Pt-Tl-Pb compound Pt3Tl2Pb (#191) by GGA-PBE => V/N 23.0 Å³/atom
(C2H8N)2(Br2)Br2 (C2/m) by vdW-DF2 => magnetic moment 0.00 μ_B/atom
MgPbO2 (magnesium lead oxide) (#99), nanosheet, 2 layers by MACE-MPA-0+D3(BJ) (machine-learned potential) => energy of cleavage 0.44 J/m^2
ZrNb2C3 (P-3m1), on the lattice of TaNb2C3 by GGA-PBEsol => ρ(300 K) 17.5 μΩ·cm
Li2Hg3S4 (lithium mercury sulfide) (#2) by r²SCAN+rVV10 => ρ 6.38 g/cm³, energy relative to the most stable decomposition products 25 meV/atom, cohesive energy per atom 2.61 eV atom⁻¹
K3Ba3Bi2Sb (potassium barium bismuth antimonide) (#189) by HSE06 => theoretical E_gap 0.91 eV
BeGeF4 (#4) by HSE06+D3 => theoretical E_gap 6.59 eV
LiLuO2 (lithium lutetium oxide) (#141) by DD-r²SCANH with spin-orbit coupling => theoretical E_gap 7.18 eV
Hf2WTiO8 (Cmmm) by LAK (remark: doubtful) => density of electronic states g(E) within roughly 0.4 eV on either side of the Fermi level 0.484 states/eV per atom
half-Heusler NbFeSb by GGA-PBEsol => V/N 17.0 Å³/atom
rock-salt CaO (Fm-3m) by GGA-PBE => V/N 14.3 Å³/atom; vs measured: volume = 13.94 Å³/atom (298 K, diffraction)
SrAu2 (P6/mmm) by GGA-PBE => heat of formation -0.74 eV atom⁻¹
WGeSi (#107) by r²SCAN => ρλ along the c-axis 46.13 10⁻¹⁶ Ω m²
Mg4Hg2CdF12 (magnesium mercury cadmium fluoride) (#162) by r²SCAN => magnetic moment 0.00 μ_B/atom
Mg impurity in 250-nm-thick Ga18In18N36 with a doping density of 1 × 10¹⁸ cm⁻³ by VASP (PBE+U) => transition level referenced to the VBM 0.1006 eV, log10(τ_SRH) -3.16 s, Voc 1.34 V, log10 of the current density in the dark -28.4 A/cm²
WMoS2Se2 (Cm), sheet, 1 layer by LDA => energy of cleavage 0.32 J/m^2